Calculated properties

r2SCAN+rVV10 run on C₉H₆BrNO₂ (P2₁/c) finished: mean electron mass = 6.10 m_e
r2SCAN run on K₂SiO₂(NH₂)₂ (P2₁/c) finished: electron density of states mass = 0.48 m_e, effective density of conduction states at 300 K = 8.4e+18 per cm³, distance to the next conduction band = 1.47 eV, hole mass = 16 m_e, hole density of states mass = 17 m_e, effective density of valence states at 300 K = 1.8e+21 per cm³
r2SCAN+rVV10 run on AlSbSe4 (C2/m) finished: quadrupole coupling size (Sb) = 70.8 MHz, highest NQR line (Sb) = 21.0 MHz
HSE06 run on beta-Cu2P2O7 (C2/m) finished: calculated band gap = 4.24 eV
r2SCAN+rVV10 run on TmAgTe₂ (P3̄m1) finished: highest phonon frequency = 166 cm-1, highest longitudinal phonon frequency at gamma = 163 cm-1, mean phonon frequency = 90 cm-1, Debye temperature of the mean phonon frequency = 172 K, widest phonon gap = 0 cm-1, zero point energy = 16.7 meV/atom
r2SCAN run on SrCuF₄ (I4/mcm) finished: lattice constant a = 5.660 Å, lattice constant c = 10.59 Å; vs experimental value: a = 5.643, c = 10.672 Å (diffraction)
r2SCAN + SOC run on Hf₄MnCuP₂ (Pm) finished: magnetic anisotropy constant = 0.69 MJ/m³, magnetic anisotropy energy = 0.57 meV per magnetic atom, magnetic anisotropy field = 8.3 T, magnetic hardness parameter = 4.48, bound on the energy product = 9 kJ/m³, spin magnetisation = 0.21 T
r2SCAN run on LaPdGaAl2, (100) film, about 9 Å thick ({100} on the underlying tetragonal axes), with In for the outermost Al finished: density of states within about 0.2 eV of the Fermi level = 0.682 states/eV per atom
HSE06 run on La₁₀Ge₃As₃ (P6̄2m), Si_Ge center, 1 in every 6 substituted (remark: doubtful: it includes the strain energy of another functional's geometry) finished: substitution energy = 0.42 eV
r2SCAN+rVV10 run on Y₂BiSb (R3̄m), (101̄4)-oriented surface, Y₂BiSb-terminated, with Y₂BiSb beneath finished: outer atoms move out from slab middle (Y) = -0.12 Å, outer atoms move out from slab middle (Sb) = 0.09 Å, outer atoms move out from slab middle (Bi) = 0.16 Å
r2SCAN run on Ba₈Pt₂Ag₃ (C2/m) finished: magnetisation = 0.014 T, spin polarisation at Fermi level = 24 %
r2SCAN shifted to the HSE06 gap + SOC run on Fr₂SnAt₂Cl₂ (I4/mmm) finished: refractive index at 589 nm (across c) = 2.34, refractive index at 589 nm (along c) = 2.67